Q: What does r²SCAN, against HSE06's band edges give for the Cu interstitial in calcite-type indium borate?
A: The position of the defect's donor level below E_CBM is 1.27 eV and the deepest defect level measured from the nearest band edge is 1.38 eV.

Task: estimate the r²SCAN result for GeF3 [Fm-3m] (remark: has imaginary modes; without LO-TO splitting).
Answer: top zone-centre optical mode 629 1/cm

Q: What does r²SCAN give for Ba3CaSn2 [Ibam]?
A: The shear modulus G is 12.0 GPa, the Young's modulus of elasticity is 29.9 GPa, the Poisson ratio is 0.25, the mass per unit volume is 4.44 g/cm³, the bulk modulus (K) is 18.0 GPa and the universal anisotropy factor AU is 0.96.

Task: estimate the PBEsol result for CoGeNi2Si4 [Pmm2].
Answer: ΔEf -0.2 eV atom⁻¹

Task: estimate the r²SCAN result for CsCe(SeO4)2 [P-3].
Answer: formation energy relative to the convex hull 28 meV atom⁻¹, cohesion energy 4.37 eV atom⁻¹ and mass per unit volume 3.82 g/cm³

Task: estimate the r²SCAN result for the Rh3Sn/SiO2 interface (remark: a learned potential made the glass).
Answer: metal gate effective work function 4.483 eV, work function of the separated electrode 4.521 eV and ideal work of separation with unrelaxed surfaces 0.227 J m-2

Task: estimate the r²SCAN result for Bf-titanium monoboride.
Answer: atomic volume 11 Å³ per atom
As measured, TiB (Pnma) has a volume of 10.67 Å³/atom (diffraction).

Task: estimate the r²SCAN+D3(BJ) result for C18H10Br2N2O4 [P21/c] (at a pressure of 2 GPa) (remark: doubtful: the cell's symmetry or starting geometry may have kept it from a lower structure; without LO-TO splitting).
Answer: top zone-centre optical mode 3253 1/cm

Task: estimate the r²SCAN result for AgTaF6 [P42/mcm].
Answer: shear modulus G 4.1 GPa, Young's modulus of elasticity 11.8 GPa, Poisson ratio 0.45, mass per unit volume 5.69 g/cm³, bulk modulus (K) 40.4 GPa and universal anisotropy factor AU 9.3

Task: estimate the r²SCAN result for Ba3Sr3Pd4 [Amm2].
Answer: orbital-resolved DOS at EF for Ba 5d (eV⁻¹ per Ba atom) 0.36, orbital-resolved DOS at EF for Sr 4d (eV⁻¹ per Sr atom) 0.25 and orbital-resolved DOS at EF for Pd 4d (eV⁻¹ per Pd atom) 0.057

Task: estimate the r²SCAN result for Ho3Au3Sb4 [I-43d] (T/K = 600).
Answer: Λ_median of heat-carrying phonons 20 nm, thermal-conductivity-weighted median phonon group velocity 1.8 km s⁻¹ and median phonon lifetime (heat-carrying modes) 11 ps

Q: What does vdW-DF3-opt1 give for titanium orthosilicate [Cmmm]?
A: The compression modulus is 257 GPa.

Task: estimate the r²SCAN result for La5In2Si2 [Cmce].
Answer: max. atomic-sphere spin moment ms 0.30 Bohr magnetons and energy by which the best altermagnetic configuration is favored over the best non-altermagnetic one -26 meV per magnetic atom

Q: What does r²SCAN give for the MnP-type platinum silicide(111) surface?
A: The surface energy is 1.4 J m-2.

Task: estimate the r²SCAN+rVV10 result for NaCa2GaCl6 [R3].
Answer: electron DOS effective mass 1.1 mₑ, conduction-band effective DOS at 300 K 2.8e+19 per cm³, ΔE to next CB 1.08 eV, effective mass of holes 5.3 mₑ, valence-band density-of-states effective mass 7.3 mₑ and valence-band effective DOS at 300 K 5e+20 per cm³

Task: estimate the r²SCAN result for Ga3NPSb [P3m1] (sheared by +0.75% between the [0001] and [11-20] axes).
Answer: minimum optical phonon frequency ω_min at the Γ point (imaginary modes negative) 49.63 1/cm